DFT (r2SCAN) gives CuGaCr4Se8 in F-43m a first-neighbor distance r(Cu–Se) of 2.41 Å, a first-neighbor distance r(Ga–Se) of 2.43 Å and a first-neighbor distance r(Cr–Se) of 2.50 Å.
DFT (r2SCAN) predicts that Y<sub>3</sub>Ni<sub>2</sub>Al<sub>6</sub> in No. 229 has a lightness (L*) of 78, an a* coordinate in CIELAB color space of 4, a CIELAB yellow-blue coordinate b* of -5 and a chroma in the CIE L*a*b* colour space of 6.
r2SCAN with HSE06 band edges gives antisite molybdenum on the magnesium sublattice in double perovskite Sr<sub>2</sub>MgMoO<sub>6</sub> in No. 87 (remark: further charges may be stable) a ZPL (h⁺ capture at q = +3) of 2.97 eV, a lattice relaxation energy for hole capture by the +3 charge state of 1.12 eV, a mean phonon energy of the q → q + 1 hole-capture transition with q = +3 of 73 meV, a lower bound on the HR factor for hole capture at charge +3 of 15.3, a classical barrier ΔE<sub>b</sub> for non-radiative hole capture in the +3 charge state of 0.76 eV and a PL peak position for radiative hole capture by the +3 charge state of 1.85 eV.
DFT (r2SCAN) predicts that ScMg<sub>5</sub>Rh<sub>6</sub> in No. 65 has a n(Sc 3d) per atom summed over filled states of 1.8, a mean energy of the filled scandium 3d states measured from the Fermi level of -2.28 eV, a n(Rh 4d) per atom summed over filled states of 8.8 and a mean energy of the filled rhodium 4d states measured from the Fermi level of -1.90 eV.
r2SCAN+rVV10 with HSE06 band edges gives P6/mmm YCu5(0001) on Pm-3m RbCaF3(110) (remark: this method failed a lab check: a barrier's change between two metals on one substrate) a Schottky barrier to the conduction band of 2.38 eV and a Schottky barrier to the valence band of 6.33 eV.
DFT (r2SCAN) predicts that the (101) surface of SmAg2Si2 in I4/mmm (terminated by a half-occupied layer of Sm over Ag) has a mean tensile surface stress (τ<sub>11</sub> + τ<sub>22</sub>)/2 of 0.4 N/m.
r2SCAN+U predicts that BiIn2CrO6 in R3 has a compression modulus of 167 GPa.
r2SCAN with HSE06 band edges predicts that a molybdenum atom occupying a gallium lattice site in GaN (remark: further charges may be stable) has a spectral width of the emission at T = 300 K (e⁻ capture, initial q = +2) of 0.50 eV.
hybrid DFT (HSE06) predicts that fluorine at an interstitial site in melt-quenched amorphous Ga<sub>40</sub>O<sub>60</sub> (mean over sites) (remark: this method failed its lab check; a learned potential made the glass) has an acceptor ionization energy (-/0) of 1.03 eV and a (-/0) thermodynamic transition level below the conduction band edge of 2.72 eV.
r2SCANh+SOC predicts that ScTlSe<sub>2</sub> in No. 166 has a cell volume per atom of 26.0 Å³/atom.
DFT (r2SCAN) predicts that Mg<sub>2</sub>TiPt<sub>3</sub> in No. 123 has a m(Ti) of 0.52 μ_B.
hybrid DFT (HSE06) gives the (010) face of CaScCuSe<sub>3</sub> in No. 11 (7.7 Å film) a surface electron affinity of 3.23 eV.
DFT (r2SCAN) predicts that a magnesium vacancy in MgO has a (+/2+) thermodynamic transition level above the valence band edge of -0.37 eV, a (0/+) thermodynamic transition level above the valence band edge of -0.09 eV, an acceptor ionization energy (-/0) of 0.28 eV and a (2-/-) thermodynamic transition level above the valence band edge of 0.66 eV.
r2SCAN+rVV10 gives CsAg<sub>2</sub>InCl<sub>6</sub> in No. 146 a m<sub>h</sub>* (ab plane) of 3.8 m0 and a hole eff. mass (c direction) of 1.7 m0.
As measured, GdOF (R-3m) has a formation enthalpy of -1201 kJ/mol (powder, 298 K, oxide melt drop solution calorimetry). DFT (r2SCAN) predicts that GdOF in R-3m has a formation enthalpy of -4.11 eV/atom.
DFT (r2SCAN) gives AgCu(SeO<sub>4</sub>)<sub>2</sub> in No. 2 an elastic modulus c<sub>45</sub> of 0.2 GPa, an elastic modulus c<sub>46</sub> of 7.0 GPa and an elastic modulus c<sub>56</sub> of 2.1 GPa.
DFT (r2SCAN) gives Ti<sub>4</sub>RuZn<sub>3</sub> in No. 123 a product of resistivity and electron mean free path along the least favourable axis of 40.0 ×10⁻¹⁶ Ω m².
DFT-PBEsol gives K<sub>2</sub>LiGaF<sub>6</sub> in No. 225 (at 7.5 GPa) a cell volume per atom of 11.3 Å³/atom.
DFT (r2SCAN) gives the (100) surface of YFeSi in P4/nmm (6.0 Å film) (remark: doubtful) a vacuum work function of 3.22 eV.
DFT-PBEsol gives Cd<sub>2</sub>ZnC<sub>10</sub>N<sub>4</sub>O<sub>8</sub>H<sub>14</sub>Cl<sub>4</sub> in No. 2 a Debye temperature from elastic constants of 270.1 K.
DFT (r2SCAN) predicts that LuGaO3 in P63cm has a position of the strongest Raman peak of 669 cm⁻¹, an area percentage of the strongest Raman peak of 35, a Raman efficiency dS/dΩ of the most intense line of 63 ×10⁻⁹ per cm per sr, a differential Raman cross section per unit volume summed over all lines of 180 ×10⁻⁹ per cm per sr and an average electronic dielectric constant of 3.97.
r2SCAN+rVV10 shifted to the HSE06 gap gives Cs<sub>3</sub>Er<sub>2</sub>Br<sub>9</sub> in No. 167 an ordinary-ray index of refraction at a wavelength of 589 nm of 1.85 and a refractive index along the c axis at 589 nm of 1.83.
r2SCAN+rVV10 gives GeOSe in No. 5 an elastic modulus c<sub>46</sub> of 4.7 GPa.
r2SCAN+rVV10 predicts that the cubic In<sub>2</sub>O<sub>3</sub>(100)/orthorhombic Ba<sub>2</sub>ZnSb<sub>2</sub>(010) interface has a minimum distance across the interface d<sub>min</sub> of 2.06 Å and an interfacial dipole of 0.949 eV.
DFT (r2SCAN) gives Ga<sub>3</sub>AlSb<sub>4</sub> in No. 121 a net magnetic moment μ of 0.00 μB/atom.
DFT (r2SCAN) gives SrRu<sub>2</sub>Ga<sub>2</sub>C in No. 123 an interband contribution to ε<sub>2</sub> at 0.5 eV of 11, an interband contribution to ε<sub>2</sub> at 0.75 eV of 28, an interband contribution to ε<sub>2</sub> at 1 eV of 36, an interband contribution to ε<sub>2</sub> at 1.25 eV of 32, an interband contribution to ε<sub>2</sub> at 1.5 eV of 22 and an interband contribution to ε<sub>2</sub> at 2 eV of 17.
DFT (r2SCAN) predicts that Ba2Pd6CuSb in C2/m has a magnitude of C<sub>Q</sub>(Cu) of 30.0 MHz, a highest nuclear quadrupole resonance frequency of copper of 15.2 MHz, an EFG V<sub>zz</sub> (Sb) of -12.8 ×10²¹ V/m², a (V<sub>xx</sub> − V<sub>yy</sub>)/V<sub>zz</sub> at the Sb site of 0.14, a magnitude of C<sub>Q</sub>(Sb) of 168 MHz and a highest nuclear quadrupole resonance frequency of antimony of 50.0 MHz.
r2SCAN+rVV10 gives BaAgSe<sub>2</sub> in No. 123 an electronic density of states at the Fermi level N(E<sub>F</sub>) of 0.30 per eV per atom.
r2SCAN+rVV10 predicts that Pa-3 PdSb2(100) on Fm-3m SrPo(100) has a minimum distance across the interface d<sub>min</sub> of 3.30 Å and an interfacial dipole of 0.67 eV.
DFT (r2SCAN) predicts that BaPa<sub>4</sub>O<sub>10</sub> in No. 166 has a net magnetic moment μ of 0.13 μB/atom.
r2SCAN+rVV10 predicts that K<sub>3</sub>AgSe<sub>4</sub> in No. 71 has a position of the reflectivity dip of 590 nm and a reflectivity at the dip of 7 %.
DFT (r2SCAN) gives MoAlP in No. 107 an interband contribution to ε<sub>2</sub> at 3 eV of 27 and an interband contribution to ε<sub>2</sub> at 5 eV of 19.